Calculated properties

r2SCAN meta-GGA gives Li2IrGe (F-43m) a mean atomic volume of 12.9 Å^3/atom.
DFT (PBEsol) predicts that Cu3NbS4 (I-42m) has a mean atomic volume of 18.1 Å^3/atom. When Cu3NbS4 (P-43m) is measured, the volume is 20.80 Å³/atom (294 K, diffraction).